Q: What does HSE06 give for the barium rhodium iridium oxide Ba<sub>2</sub>Rh<sub>3</sub>IrO<sub>12</sub> (R3m, rhombohedral)?
A: The theoretical lowest direct bandgap is 0.53 eV.

Task: estimate the r2SCAN+U result for the aluminum vanadium oxide Al<sub>4</sub>V<sub>2</sub>O<sub>9</sub> (P-3c1, trigonal).
Answer: theoretical lowest direct bandgap 1.47 eV

Task: estimate the HSE06 result for Cs2Cd2Se2S (C2/m).
Answer: theoretical lowest direct bandgap 2.37 eV and theoretical E<sub>gap</sub> with SO coupling 2.34 eV

Task: estimate the HSE06 result for cubic gadolinium sesquioxide.
Answer: theoretical lowest direct bandgap 5.18 eV
Experiment gives Gd2O3 (C2/m) an optical gap of 5.1 eV (roughly, at an unstated temperature, by electron energy-loss spectroscopy, on a thinned polycrystal).